{"formula": "Bi2O3 (P-4b2, Z = 4, diffraction)", "source": "experimental", "volume of the unit cell [Å³]": 337.3}
{"formula": "PbO (orthorhombic beta, Pbcm, 8 atoms per cell, powder, 295 K, Pbcm setting, neutron diffraction)", "source": "experimental", "volume of the unit cell [Å³]": 153.8}
{"formula": "LiFePO4 (Pnma, Z = 4, powder X-ray diffraction)", "source": "experimental", "volume of the unit cell [Å³]": 291.5}
{"formula": "Hf2InC (MAX phase, P63/mmc, Z = 2)", "source": "experimental", "volume of the unit cell [Å³]": 138.9}
{"formula": "CuBiS2 (Pnma, 16 atoms per cell, diffraction)", "source": "experimental", "volume of the unit cell [Å³]": 349.6}
{"formula": "K3LuP2O8 (P-3, Z = 3, diffraction)", "source": "experimental", "volume of the unit cell [Å³]": 616.7}
{"formula": "Ca3InAs3 (orthorhombic Ca3InP3 (Ca3AlAs3) type, Pnma, Z = 4, single crystal, 200 K, Pnma setting, single-crystal X-ray diffraction)", "source": "experimental", "volume of the unit cell [Å³]": 718.7}
{"formula": "BaDy2O4 (Pnma, Z = 4, 0.07 K, neutron powder diffraction)", "source": "experimental", "volume of the unit cell [Å³]": 437.4}
{"formula": "Ga3Ho (α, Ni3Ti type, P63/mmc, 16 atoms per cell)", "source": "experimental", "volume of the unit cell [Å³]": 301.7}
{"formula": "CaTe (rock-salt, Fm-3m, Z = 4, 298 K)", "source": "experimental", "volume of the unit cell [Å³]": 254.8}
{"formula": "AlP (zincblende, F-43m, Z = 4, 300 K)", "source": "experimental", "volume of the unit cell [Å³]": 163}
{"formula": "TlBa2CaCu2O7 (tetragonal, P4/mmm, 13 atoms per cell, oxygen-deficient, O7-delta)", "source": "experimental", "volume of the unit cell [Å³]": 189.7}
{"formula": "C7H14Cl2O2 (P1, Z = 1, 173 K, diffraction)", "source": "experimental", "volume of the unit cell [Å³]": 245.7}
{"formula": "LiNbO3 (R-3c, hexagonal axes, Z = 6, diffraction)", "source": "experimental", "volume of the unit cell [Å³]": 308.6}
{"formula": "Rb (Im-3m, 2 atoms per cell, 5 K, diffraction)", "source": "experimental", "volume of the unit cell [Å³]": 174.2}
{"formula": "Rb2GaAs2 (P21/c, Z = 8, diffraction)", "source": "experimental", "volume of the unit cell [Å³]": 1368}
{"formula": "Na2La2Ti3O10 (I4/mmm, Z = 2, diffraction)", "source": "experimental", "volume of the unit cell [Å³]": 420.3}
{"formula": "GdCl3 (Y(OH)3 type, P63/m, 8 atoms per cell, 298 K)", "source": "experimental", "volume of the unit cell [Å³]": 192.7}
{"formula": "ScP (Fm-3m, Z = 4, X-ray diffraction)", "source": "experimental", "volume of the unit cell [Å³]": 149.9}
{"formula": "Gd3Co29Si4B10 (P4/nmm, Z = 2, diffraction)", "source": "experimental", "volume of the unit cell [Å³]": 988.9}
{"formula": "U2SiH4O10 (Fddd, 136 atoms per cell, diffraction)", "source": "experimental", "volume of the unit cell [Å³]": 1744}
{"formula": "Mo2Ti2AlC3 (P63/mmc, 16 atoms per cell, powder, XRD)", "source": "experimental", "volume of the unit cell [Å³]": 186}
{"formula": "CuPd (B2 (CsCl type), Pm-3m, Z = 1)", "source": "experimental", "volume of the unit cell [Å³]": 26.7}
{"formula": "Co2CrAl (L21, Fm-3m, 16 atoms per cell)", "source": "experimental", "volume of the unit cell [Å³]": 189.1}